Calculated properties

HSE06 hybrid DFT gives CS2 (Pa-3) a theoretical minimum vertical band gap of 4.178 eV and a hole effective mass (harmonic mean over directions) of 1.548 m_0.
r2SCAN+rVV10 predicts that C2H5N3NaO4PS (P-1, #2) (remark: without LO-TO splitting) has a top zone-centre optical mode of 3579 cm-1.
r2SCAN meta-GGA gives CuV3O8 (P-1, #2) (at 300 K) a 3rd-order/2nd-order force ratio in percent for thermal displacements with classical statistics of 15, a Γ_4ph as a percentage of Γ_total for heat-carrying phonons of 7 and a percentage contribution of tunneling to thermal conductivity of 6.
r2SCAN+rVV10 gives Bi2ZnO4 (C2/m) a mean atoms-in-molecules (AIM) basin volume for Bi of 19.7 Å³, a mean atoms-in-molecules (AIM) basin volume for Zn of 9.2 Å³ and a mean atoms-in-molecules (AIM) basin volume for O of 13.7 Å³.
HSE06 hybrid DFT predicts that Ga3Al2PSb4 (R3m, #160) (-3.6% uniaxial strain along [11-20]) has a N(E) within ~0.2 eV of EF of 0.013 states/eV per atom.
r2SCAN+rVV10 gives titanium aluminide (001) deposited on rhombohedral germanium telluride (11-20) (remark: this method failed a lab check: work of separation) a separation work of 3.13 J m-2.
r2SCAN with spin–orbit coupling gives cubic Laves phase NbCo2 a spin magnetization of 1.00 T.
r2SCAN meta-GGA predicts that BaCu3Ge2 (C2/m, #12) has a Bader partial charge averaged over Ba sites of 1.22 e, a Bader partial charge averaged over Cu sites of -0.08 e and a Bader partial charge averaged over Ge sites of -0.49 e.
r2SCAN meta-GGA predicts that Y6Pd5Ga (Cmmm, #65) has an EFG Vzz (Ga) of -1.55 ×10²¹ V/m², an EFG asymmetry parameter η at the Ga site of 0.32, an absolute value of eQV_zz/h at the gallium nucleus of 6.42 MHz and a highest zero-field quadrupole resonance frequency of the Ga nuclei of 3.26 MHz.
HSE06 hybrid DFT gives Ba(Ga) (q = 0) (site 2 of 5) in ordered BaIn0.5Ga3.5 (P-4m2, #115) (30-atom cell, from the pure elements) (remark: doubtful: it includes the strain energy of another functional's geometry) a formation energy E_f of 1.83 eV.
r2SCAN+rVV10 predicts that K2TeBr4 (I4/mmm, #139) has a hull distance of 45 meV/atom, a cohesive energy per atom of 2.73 eV atom⁻¹, a density of 3.62 g/cc and a formation energy with SOC of -1.261 eV atom⁻¹.
r2SCAN meta-GGA predicts that CaY2ZrO6 (R3) has a dimensionless Fröhlich coupling strength for electrons of 2.39, a polaron binding energy for electrons of 188 meV and a mean energy of the longitudinal polar phonons of 76 meV.
r2SCAN+rVV10 gives Ba3SiS5 (Pnma) (at 300 K) an a-axis phonon thermal conductivity κph of 1.1 W/mK, a phonon thermal conductivity along b of 1.2 W/mK and a c-axis lattice thermal conductivity of 1.2 W/mK.
CHGNet 0.3.0 (machine-learned potential) gives hcp Ru (P6_3/mmc, #194) (+0.8% biaxial strain in the (0001) plane) an atomic volume of 14.1 Å3/atom. Measurements on unstrained Ru (P63/mmc) find a volume of 13.55 Å³/atom (diffraction).
r2SCAN meta-GGA predicts that CaAl12 (I4/mmm, #139) has an atomic volume of 17.6 Å3/atom.
HSE06 hybrid DFT predicts that a Hg2BeTe3(1 0 0) slab (Cmc2_1, #36) (terminated by Hg over Te, from the bulk band edges) has a surface ionization potential (IP) of 5.27 eV.
PBEsol on HSE06 bands with spin–orbit coupling gives MoSTe (R3m) an in-plane (ab) hole mobility at room temperature of 155.5 cm2/V·s and a mean μp within the strained plane at room temperature of 155.5 cm2/V·s.
r2SCAN meta-GGA predicts that CrZrO4 (I4_1md, #109) has a bulk modulus B0 of 218 GPa.
PET-OMat-S (machine-learned potential) predicts that Ba3HfTi2O9 (Amm2, #38) (-2.25% biaxial strain in the (010) plane, other dimensions held) has a strain-induced change in total energy of 15.01 meV/atom and a ⟨σ∥⟩ (tension positive) of -8.117 GPa.
r2SCAN meta-GGA predicts that a-Fe0.82Zr0.05P0.13 (remark: a learned potential made the glass) has a density of 7.21 g/cc.
HSE06 hybrid DFT gives Nb4Co4Si3Ge (P-43m) a bulk modulus B0 of 216 GPa.
PBE0 gives anatase HfO2 (I41/amd) (+1% uniaxial strain along [001]) a theoretical minimum vertical band gap of 7.168 eV. In the lab, unstrained HfO2 (monoclinic, P21/c) shows a smallest direct gap of 5.61 eV (powder, 300 K, diffuse reflectance).
r2SCAN+rVV10 with HSE06 band edges predicts that indium fluoride (10-14) on a magnesium tungstate (110) substrate has a valence-band offset (film minus the substrate) of -1.71 eV and a conduction-band offset (film minus the substrate) of -0.0892 eV.
DFT (PBEsol) predicts that PbBe3TeSSe2 (Cm, #8) has a lowest ω_opt(Γ) (< 0 if imaginary) of 73.36 cm-1, a mean electronic dielectric constant ε∞ of 9.362 and a mean long-wavelength refractive index of 3.060.
r2SCAN meta-GGA gives a MnB13C(0 0 1) slab (Ima2, #46) (remark: may be polar) an E_surf of 2.03 J m-2.
r2SCAN meta-GGA predicts that NbVMoRu (F-43m, #216) has a shear modulus μ of 112 GPa, an E-modulus of 292 GPa, a transverse contraction ratio of 0.30, a density of 9.44 g/cc, an incompressibility K of 246 GPa and a universal anisotropy factor AU of 0.53.
r2SCAN meta-GGA predicts that SrInSi (P6_3/mmc, #194) has a CIE 1976 lightness of 72, an a* value of 0.00, a colour coordinate b* of 0.00 and a C* of 0.00.
EAM (force field) gives C14 TaCo2 (P6_3/mmc, #194) (+1% biaxial strain in the (0001) plane) a strain-induced change in total energy of 2.431 meV/atom and a ⟨σ∥⟩ (tension positive) of 2.892 GPa.
optB88-vdW predicts that YHSeS (Pm, #6) has a CBM effective mass of 1.14 m_0.
r2SCAN meta-GGA gives ZrPtSi (Pnma) a mean phonon frequency of 209 cm-1, a Debye characteristic temperature from the first moment of the phonon spectrum of 400 K, a largest gap in the vibrational density of states (VDOS) of 107 cm-1, a ZPE of 38.8 meV/atom and a heat capacity per unit mass at constant volume and 298 K of 0.215 J/(g K).
r2SCAN+U shifted to the HSE06 gap gives RbBa2Cr2F11 (I4/mmm, #139) a n∞ of 1.49, a high-frequency relative permittivity of 2.22, an optical constant n at 589 nm of 1.50, a zero-frequency electronic birefringence Δn(0) of 0.006, a 589 nm birefringence of 0.006 and an Abbe's number of 79.
r2SCAN+rVV10 predicts that Bi6GeTe10 (R-3m, #166) has a mean atoms-in-molecules (AIM) basin volume for Bi of 27.2 Å³, a mean atoms-in-molecules (AIM) basin volume for Ge of 20.6 Å³ and a mean atoms-in-molecules (AIM) basin volume for Te of 39.3 Å³.